Q: What does r²SCAN+rVV10 give for Gd2SeBr2 in R-3m, No. 166?
A: The density is 6.52 g/cm³, the energy above competing phases is 11 meV/atom, the cohesive energy is 4.84 eV/atom and the states at Fermi level is 0.28 per eV per atom.

Task: estimate the r²SCANh result for thallium indium disulfide in Cmc2_1, No. 36.
Answer: calculated least direct gap 2.82 eV, density 5.49 g/cm³ and energy above competing phases 10 meV/atom
In the lab, TlInS2 (layered, C2/c) shows a smallest direct gap of 2.58 eV (10 K, absorption and reflection spectroscopy).

Task: estimate the DFT-PBEsol result for NaScF4 in P4/nbm.
Answer: formation energy -3.54 eV/atom

Task: estimate the r²SCAN+rVV10 result for Tl2SiCl6 in P6_3mc, No. 186.
Answer: density 4.90 g/cm³, energy above competing phases 47 meV/atom and cohesive energy 3.26 eV/atom

Task: estimate the DFT (r2SCAN) result for SrRu2 in Fd-3m, No. 227.
Answer: volume 19.4 Å³/atom

Q: What does DFT-PBE give for a (110) film of AuInSn (about 9 Å thick, with Ag for the outermost In)?
A: The mean distance to the nearest neighbour is 2.809 Å, the height between the outermost atoms is 7.762 Å and the distance from a replaced site to the nearest atom of the rest of the film is 2.807 Å.

Task: estimate the rev-vdW-DF2 result for a sheet of HfSnSe2Te2 in Pm (1 layer).
Answer: cleavage energy 0.29 J/m2

Task: estimate the PBE0 result for FrGaSi2O6 in C222_1, No. 20.
Answer: band gap by PBE0 6.78 eV

Task: estimate the DFT (r2SCAN) result for HgPb5Bi2 in I4/mmm, No. 139.
Answer: volume 30.7 Å³/atom

Task: estimate the DFT (r2SCAN) result for cadmium orthoborate in C2/m, No. 12.
Answer: net magnetic moment 0.00 μB/atom

Task: estimate the hybrid DFT (HSE06) result for wurtzite aluminum antimonide in P6_3mc, No. 186.
Answer: calculated band gap 1.60 eV
Measurements on AlSb (F-43m) find a band gap of 1.63 eV (300 K).

Task: estimate the r²SCAN+rVV10 result for ScGaS3 in Cmc2_1, No. 36.
Answer: net magnetic moment 0.00 μB/atom

Task: estimate the PET-OMat-S (machine-learned potential) result for Sr2CoVO6 in P4/mmm, No. 123.
Answer: lowest optical phonon at the zone centre (negative if imaginary) -297.2 cm⁻¹

Q: What does DFT-PBE give for Y2Mg2Ru in I4/mmm?
A: The formation energy is -0.23 eV/atom.

Q: What does DFT (r2SCAN) give for SrCaCu4S4 in P-3m1, No. 164?
A: The electronic permittivity by r2SCAN is 7.46.

Task: estimate the B3LYP-D3(BJ) saddle energies with OrbMol vibrations in transition-state theory result for B(OMe)2(N1CC1), 450 °C.
Answer: log10 of the selectivity for oxide 2.94

Task: estimate the the RPA on the volume (on PBEsol's orbitals) result for Na2UTiO6 in R3, No. 146.
Answer: volume by the RPA 13.39 Å³ per atom

Q: What does DFT (r2SCAN) give for scandium monosulfide in P6_3/mmc, No. 194?
A: The elastic constant C13 is 79.62 GPa, the elastic constant C33 is 201.7 GPa, the elastic constant C44 is 88.25 GPa, the Poisson's ratio (Hill average) is 0.234, the longitudinal speed of sound in a polycrystal is 7.399 km/s and the transverse speed of sound in a polycrystal is 4.360 km/s.

Task: estimate the DFT (r2SCAN) result for LiEu4InN2 in P-6m2, No. 187.
Answer: density 6.36 g/cm³, energy above competing phases 84 meV/atom, cohesive energy 3.52 eV/atom and states at Fermi level 1.23 per eV per atom

Task: estimate the AM05 result for zinc-blende GaP in F-43m (-1.6% biaxial strain in the (001) plane).
Answer: mean electron effective mass 0.30 m_e
In the lab, GaP (F-43m) shows an electron mass of 0.25 m_e (n-type, cyclotron mass, B along [100], pulsed-field cyclotron resonance).

Q: What does r²SCAN, from the Fermi surface give for CsCd2As2 in I4/mmm, No. 139?
A: The mean plasma frequency is 2.72 eV.

Task: estimate the DFT (r2SCAN) result for Sm4N2Se3 in C2/m, No. 12.
Answer: formation energy -2.06 eV/atom

Q: What does r²SCAN+U give for MnTiO2F2 in Pmmm, No. 47?
A: The formation energy is -3.03 eV/atom.

Q: What does hybrid DFT (HSE06) give for Ca2CuZn2Sb3 in P6_3mc, No. 186?
A: The volume is 25.3 Å³/atom.